BeCdSe₂ (space group I4̄2d, No. 122) was studied in HLE17, where its electron effective mass equals 0.22 m_e.
a film of P6̄m2 WC(112̄0) on P4/mbm KAlF₄(001) was studied in r2SCAN+rVV10, where its shortest film–substrate distance equals 2.89 Å and its interfacial dipole equals 1.84 eV.
Mg₂FeAsO₆ (space group R3, No. 146) was studied in r2SCAN+U, where its elastic modulus c15 equals -4.7 GPa.
Within r2SCAN+rVV10, Ti₂SiS₅ (space group P1, No. 1) is found to have a density of 2.89 g/cc, a decomposition energy (negative if stable) of 38 meV/atom, a cohesive energy per atom of 5.04 eV per atom and a DOS at the Fermi level of 0.36 per eV per atom.
Within the RPA on the rivals' mixture (on r2SCAN's orbitals), CdTe2 (space group Pa-3) is found to have an energy relative to the competing phase assemblage in the random-phase approximation of 42 meV/atom.
Measurements on CuInSe2 (I-42d) find a volume of 24.30 Å³/atom (293 K, diffraction). Within r2SCAN+D4, chalcopyrite copper indium diselenide is found to have a mean atomic volume of 24 Å^3/atom.
Within r2SCAN meta-GGA, Zr2IrSi2 (space group Immm) is found to have an ε1 at 633 nm of 2.5 and an imaginary part of the dielectric function at 633 nm of 18.
Within r2SCAN meta-GGA, Ba2PdZn6Al (space group R-3m) is found to have a closest Pd–Zn contact distance of 2.46 Å, a closest Zn–Al contact distance of 2.61 Å and a closest Ba–Zn contact distance of 3.42 Å.
Ca₂Au₂Sn₃ (space group C2/m, No. 12) was studied in r2SCAN meta-GGA, where its computed band gap equals 0.0 eV.
Within r2SCAN meta-GGA, BaSr₂O₃ (space group Immm, No. 71) is found to have a single-axis rms displacement u_rms (Ba, 0 K) of 0.037 Å, a single-axis rms displacement u_rms (Sr, 0 K) of 0.040 Å and a single-axis rms displacement u_rms (O, 0 K) of 0.066 Å.
Rb₂HgSnSe₄ (space group I4̄2m, No. 121) was studied in r2SCAN+rVV10, where its computed direct band gap with SOC equals 1.84 eV.
Be₂PbZnTe₄ (space group P3m1, No. 156) (cell parameters taken from Be₂HgZnTe₄) was studied in SevenNet-0 (machine-learned potential) (remark: without LO-TO splitting), where its highest optical phonon frequency at Γ equals 455 cm-1.